First-principles data

| compound | symmetry | case | method | remark | result | lab value |
|---|---|---|---|---|---|---|
| EuLuS2 | R-3m | - | r²SCAN | - | energy above hull 0.0 meV/atom; cohesive energy 5.40 eV/atom; states at Fermi level 0.35 per eV per atom; unenhanced Sommerfeld coefficient 3.32 mJ/(mol K²); density 7.44 g/cm³ | - |
| Ga4Rh2RuY | R-3m | - | r²SCAN | - | energy above hull 55 meV/atom; cohesive energy 4.76 eV/atom; states at Fermi level 0.32 per eV per atom; unenhanced Sommerfeld coefficient 6.00 mJ/(mol K²); density 8.62 g/cm³ | - |
| CaGe(PO4)2 | C2/c | - | r²SCAN | - | volume at 300 K 11.70 Å³/atom; density at 300 K 3.58 g/cm³; static bulk modulus 82 GPa; bulk modulus at 0 K 79 GPa; bulk modulus at 300 K 77 GPa; heat capacity at constant pressure at 300 K 194 J/(mol K) | volume 11.48 Å³/atom (293 K, diffraction) |
| Cd4F6O | P4_2/nmc | - | r2SCAN, harmonic, at constant volume | - | harmonic heat capacity at 298 K by r2SCAN 243 J/(mol K) | - |
| Rh2Si2Y | I4/mmm | - | r²SCAN | - | energy above hull 0.0 meV/atom; cohesive energy 6.06 eV/atom; states at Fermi level 0.45 per eV per atom; unenhanced Sommerfeld coefficient 5.25 mJ/(mol K²); density 7.17 g/cm³ | - |
| MoC | F-43m | - | PBEsol+DMFT | - | electronic heat capacity coefficient γ 3.498 mJ/(mol K²) | MoC (phase not stated): Sommerfeld coefficient 4.4 mJ/(mol K²) (nearly stoichiometric, composition closest to 1:1) |
| GeScTa | P4/nmm | - | r2SCAN, harmonic | - | vibrational entropy at 298 K by r2SCAN 95.4 J/(mol K); highest phonon at Γ without the LO shift by r2SCAN 238 cm⁻¹; most imaginary phonon (negative, or 0 if there is none) by r2SCAN 0 cm⁻¹; lowest optical phonon at Γ (negative if imaginary) by r2SCAN 127 cm⁻¹; mean phonon frequency by r2SCAN 173 cm⁻¹; zero-point energy by r2SCAN 32.2 meV per atom | - |
| GaLa6Si2 | Immm | - | r²SCAN | - | energy above hull 22 meV/atom; cohesive energy 4.52 eV/atom; states at Fermi level 0.80 per eV per atom; unenhanced Sommerfeld coefficient 16.83 mJ/(mol K²); density 5.84 g/cm³ | - |
| Ta2NbIr | Fm-3m | - | r²SCAN | - | energy above hull 80 meV/atom; cohesive energy 7.81 eV/atom; states at Fermi level 0.28 per eV per atom; unenhanced Sommerfeld coefficient 2.60 mJ/(mol K²); density 16.12 g/cm³; formation energy with spin-orbit coupling -0.468 eV/atom | - |
| Ge13Se55Te32 glass | - | - | r2SCAN+rVV10 | a learned potential made the glass | vibrational entropy at 300 K 5.42 k_B per atom; zero-point energy 23.2 meV/atom | - |
| Co8Pt | I4/mmm | +0.5% uniaxial strain along [110] | PBEsol+DMFT | - | electronic heat capacity coefficient γ 113.76 mJ/(mol K²) | - |
| AgAl co-doped with Cu (1 of 10 Ag sites) and Sb (1 of 10 Al sites) | - | - | r²SCAN | it fails the test of stability | volume change on forming from the elements -1.57 %; heat of formation 0.0305 eV/atom; energy above competing phases 0.098 eV/atom | - |
| SrGe2O5 | P-1 | - | r²SCAN | - | vibrational entropy (50 K) 8.0 J/(mol K); vibrational entropy (100 K) 32.8 J/(mol K); vibrational entropy (200 K) 92.0 J/(mol K); vibrational entropy (298 K) 144.8 J/(mol K); vibrational entropy (600 K) 261.6 J/(mol K); vibrational entropy (1000 K) 358.4 J/(mol K) | - |
| MgIr3Ga2 | P4/mmm | - | r²SCAN | - | energy above hull 16 meV/atom; cohesive energy 5.30 eV/atom; states at Fermi level 0.16 per eV per atom; unenhanced Sommerfeld coefficient 2.34 mJ/(mol K²); density 14.57 g/cm³; formation energy with spin-orbit coupling -0.484 eV/atom | - |
| Hf2Rh5Sb | Pbam | - | r²SCAN | - | energy above hull 0.0 meV/atom; cohesive energy 6.23 eV/atom; states at Fermi level 0.06 per eV per atom; unenhanced Sommerfeld coefficient 1.20 mJ/(mol K²); density 13.02 g/cm³; formation energy with spin-orbit coupling -0.919 eV/atom | - |
| FO4PbRe | P-1 | - | a learned potential, harmonic, on a structure that the potential relaxed and DFT didn't | - | ratio of the lowest phonon gap's upper edge to its lower (1 if there is no gap) by a learned potential 2.05; zero-point energy by a learned potential 60.6 meV per atom; vibrational entropy at 298 K by a learned potential 203.7 J/(mol K) | - |